DFT results

1. MgCu2-type PrFe2: r2SCAN energy above hull 221 meV/atom, states at Fermi level 0.89 per eV per atom, unenhanced Sommerfeld coefficient 6.30 mJ/(mol K²), density 7.82 g/cm³, net moment without 4f moments 4.07 μB per formula unit
2. MgNiSi2 (P21/m, #11): r2SCAN energy above hull 35 meV/atom, cohesive energy 4.23 eV/atom, states at Fermi level 0.28 per eV per atom, unenhanced Sommerfeld coefficient 2.64 mJ/(mol K²), density 3.92 g/cm³
3. CuZn2F8 (C2/m, #12): r2SCAN energy above hull 71 meV/atom, cohesive energy 3.21 eV/atom, states at Fermi level 0.21 per eV per atom, unenhanced Sommerfeld coefficient 5.3 mJ/(mol K²), density 4.67 g/cm³
4. Pd3Au (Imm2, #44): r2SCAN energy above hull 42 meV/atom, cohesive energy 3.94 eV/atom, states at Fermi level 1.06 per eV per atom, unenhanced Sommerfeld coefficient 10.04 mJ/(mol K²), density 13.7 g/cm³, formation energy with spin-orbit coupling -0.021 eV/atom
5. Sc6P2O (P21/c): r2SCAN energy above hull 5 meV/atom, cohesive energy 5.26 eV/atom, states at Fermi level 0.78 per eV per atom, unenhanced Sommerfeld coefficient 16.65 mJ/(mol K²), density 3.58 g/cm³
6. CePtSi (I41md, #109): r2SCAN energy above hull 0.0 meV/atom, cohesive energy 5.98 eV/atom, states at Fermi level 1.01 per eV per atom, unenhanced Sommerfeld coefficient 7.14 mJ/(mol K²), density 9.41 g/cm³, formation energy with spin-orbit coupling -1.203 eV/atom [expt.: Sommerfeld coefficient 801 mJ/(mol K²) (roughly, at a low temperature, from the heat capacity, on a polycrystal)]
7. Sr2Ir3ZnSi4 (P-4m2, #115): r2SCAN energy above hull 122 meV/atom, cohesive energy 5.20 eV/atom, states at Fermi level 0.56 per eV per atom, unenhanced Sommerfeld coefficient 13.2 mJ/(mol K²), density 8.63 g/cm³, formation energy with spin-orbit coupling -0.681 eV/atom
8. filled skutterudite NdOs4P12: r2SCAN (remark: 4f levels left out) energy above hull 15 meV/atom, states at Fermi level 0.28 per eV per atom, unenhanced Sommerfeld coefficient 11.1 mJ/(mol K²), density 7.98 g/cm³, formation energy with spin-orbit coupling -0.674 eV/atom
9. Ca5AuZn4 (P4/mmm): r2SCAN energy above hull 50 meV/atom, cohesive energy 2.32 eV/atom, states at Fermi level 0.63 per eV per atom, unenhanced Sommerfeld coefficient 14.8 mJ/(mol K²), density 4.52 g/cm³, formation energy with spin-orbit coupling -0.347 eV/atom
10. Sr8RhAu2 (C2/m): r2SCAN energy above hull 9 meV/atom, cohesive energy 2.81 eV/atom, states at Fermi level 0.64 per eV per atom, unenhanced Sommerfeld coefficient 16.5 mJ/(mol K²), density 4.38 g/cm³, formation energy with spin-orbit coupling -0.392 eV/atom
11. Y7Te (Cmcm, #63): r2SCAN energy above hull 20 meV/atom, cohesive energy 4.26 eV/atom, states at Fermi level 0.72 per eV per atom, unenhanced Sommerfeld coefficient 13.52 mJ/(mol K²), density 4.90 g/cm³, formation energy with spin-orbit coupling -0.374 eV/atom
12. Li2PuZr2Se6 (C2/m): r2SCAN energy above hull 37 meV/atom, cohesive energy 4.61 eV/atom, states at Fermi level 0.35 per eV per atom, unenhanced Sommerfeld coefficient 9.1 mJ/(mol K²), density 5.80 g/cm³, formation energy with spin-orbit coupling -1.611 eV/atom
13. Ir8PdZnB6 (Pmmm): r2SCAN energy above hull 49 meV/atom, cohesive energy 6.48 eV/atom, states at Fermi level 0.38 per eV per atom, unenhanced Sommerfeld coefficient 14.4 mJ/(mol K²), density 15.89 g/cm³, formation energy with spin-orbit coupling -0.231 eV/atom
14. Y2InS (R3m, #160): r2SCAN+rVV10 energy above hull 84 meV/atom, cohesive energy 4.99 eV/atom, states at Fermi level 0.52 per eV per atom, unenhanced Sommerfeld coefficient 4.88 mJ/(mol K²), density 5.40 g/cm³
15. La2AuGe2 (C2/m, #12): r2SCAN energy above hull 43 meV/atom, cohesive energy 4.73 eV/atom, states at Fermi level 0.35 per eV per atom, unenhanced Sommerfeld coefficient 4.10 mJ/(mol K²), density 8.14 g/cm³, formation energy with spin-orbit coupling -0.933 eV/atom
16. Ag2AuSnSe4 (I-42m, #121): r2SCAN+rVV10 energy above hull 104 meV/atom, cohesive energy 3.19 eV/atom, states at Fermi level 0.59 per eV per atom, unenhanced Sommerfeld coefficient 11.04 mJ/(mol K²), density 6.63 g/cm³, formation energy with spin-orbit coupling -0.135 eV/atom
17. La3Pd3Te4 (I-43d, #220): r2SCAN+rVV10 energy above hull 5 meV/atom, cohesive energy 5.00 eV/atom, states at Fermi level 0.74 per eV per atom, unenhanced Sommerfeld coefficient 17.4 mJ/(mol K²), density 8.19 g/cm³, formation energy with spin-orbit coupling -1.386 eV/atom
18. Y12Ni5Sn (Immm, #71): r2SCAN energy above hull 0.0 meV/atom, cohesive energy 4.58 eV/atom, states at Fermi level 0.89 per eV per atom, unenhanced Sommerfeld coefficient 37.6 mJ/(mol K²), density 5.48 g/cm³, formation energy with spin-orbit coupling -0.357 eV/atom
19. LaNi2P2 (P4/nmm, #129): r2SCAN energy above hull 9 meV/atom, cohesive energy 5.07 eV/atom, states at Fermi level 0.40 per eV per atom, unenhanced Sommerfeld coefficient 4.75 mJ/(mol K²), density 6.85 g/cm³ [expt.: LaNi2P2 (I4/mmm): Sommerfeld coefficient 7.4 mJ/(mol K²) (at low temperatures, from the heat capacity, on a polycrystal)]
20. AgCu2SnF8 (C2/m, #12): r2SCAN+U energy above hull 106 meV/atom, states at Fermi level 0.51 per eV per atom, unenhanced Sommerfeld coefficient 14.5 mJ/(mol K²), density 4.97 g/cm³, formation energy with spin-orbit coupling -1.968 eV/atom
21. Li7Cu6O12 (P-1): r2SCAN energy above hull 42 meV/atom, cohesive energy 4.03 eV/atom, states at Fermi level 0.17 per eV per atom, unenhanced Sommerfeld coefficient 10.0 mJ/(mol K²), density 4.06 g/cm³
22. LaNi3PdGa (P2/m): r2SCAN energy above hull 0.0 meV/atom, cohesive energy 4.67 eV/atom, states at Fermi level 0.39 per eV per atom, unenhanced Sommerfeld coefficient 5.46 mJ/(mol K²), density 8.78 g/cm³
23. MnRhZn6 (P-6m2, #187): r2SCAN energy above hull 27 meV/atom, cohesive energy 2.41 eV/atom, states at Fermi level 0.30 per eV per atom, unenhanced Sommerfeld coefficient 5.68 mJ/(mol K²), density 8.37 g/cm³
24. LaRhPdSn (P-6m2, #187): r2SCAN energy above hull 43 meV/atom, cohesive energy 5.00 eV/atom, states at Fermi level 0.51 per eV per atom, unenhanced Sommerfeld coefficient 4.84 mJ/(mol K²), density 8.94 g/cm³, formation energy with spin-orbit coupling -0.819 eV/atom
25. Rb5UO5 (C2/m, #12): r2SCAN+U energy above hull 21 meV/atom, states at Fermi level 0.12 per eV per atom, unenhanced Sommerfeld coefficient 3.1 mJ/(mol K²), density 4.01 g/cm³, states at Fermi level with spin-orbit coupling 0.12 per eV per atom
26. LaPt4Zn (P-6m2, #187): r2SCAN energy above hull 51 meV/atom, cohesive energy 5.55 eV/atom, states at Fermi level 0.63 per eV per atom, unenhanced Sommerfeld coefficient 8.94 mJ/(mol K²), density 14.76 g/cm³, formation energy with spin-orbit coupling -0.839 eV/atom
27. Y3Al4Si6 (P-3m1, #164): r2SCAN energy above hull 8 meV/atom, cohesive energy 4.67 eV/atom, states at Fermi level 0.30 per eV per atom, unenhanced Sommerfeld coefficient 9.1 mJ/(mol K²), density 3.51 g/cm³
28. NdAuSb (P63/mmc, #194): r2SCAN (remark: 4f levels left out) energy above hull 2 meV/atom, states at Fermi level 0.05 per eV per atom, unenhanced Sommerfeld coefficient 0.33 mJ/(mol K²), density 9.89 g/cm³, formation energy with spin-orbit coupling -1.048 eV/atom
29. TaFeCo (Imma, #74): r2SCAN energy above hull 87 meV/atom, cohesive energy 5.87 eV/atom, states at Fermi level 1.13 per eV per atom, unenhanced Sommerfeld coefficient 8.01 mJ/(mol K²), density 12.53 g/cm³, formation energy with spin-orbit coupling -0.099 eV/atom
30. FeNiSi2 (Cm): r2SCAN energy above hull 71 meV/atom, cohesive energy 4.98 eV/atom, states at Fermi level 0.14 per eV per atom, unenhanced Sommerfeld coefficient 1.28 mJ/(mol K²), density 6.52 g/cm³
31. Pb4AsPCl2 (P2/m, #10): r2SCAN+rVV10 energy above hull 1 meV/atom, cohesive energy 3.30 eV/atom, states at Fermi level 0.013 per eV per atom, unenhanced Sommerfeld coefficient 0.24 mJ/(mol K²), density 7.40 g/cm³, formation energy with spin-orbit coupling -0.510 eV/atom
32. Ti3VPt12 (P4/mmm, #123): r2SCAN energy above hull 0.0 meV/atom, cohesive energy 6.25 eV/atom, states at Fermi level 0.37 per eV per atom, unenhanced Sommerfeld coefficient 13.8 mJ/(mol K²), density 17.51 g/cm³, formation energy with spin-orbit coupling -0.802 eV/atom